Simulation summary

Within r2SCAN + spin-orbit coupling, α-CdP<sub>2</sub> is found to have a r2SCAN+SOC band gap of 1.62 eV. Experimentally, CdP2 (P43212) has a band gap of 2.02 eV (single crystal, 293 K).
Within PET-MAD-S 1.6+D3(BJ) (machine-learned potential), SrN<sub>3</sub>Br (space group P2<sub>1</sub>/m, No. 11) is found to have a frequency of the lowest Γ-point optical mode (negative values denote imaginary frequencies) of 80.15 1/cm.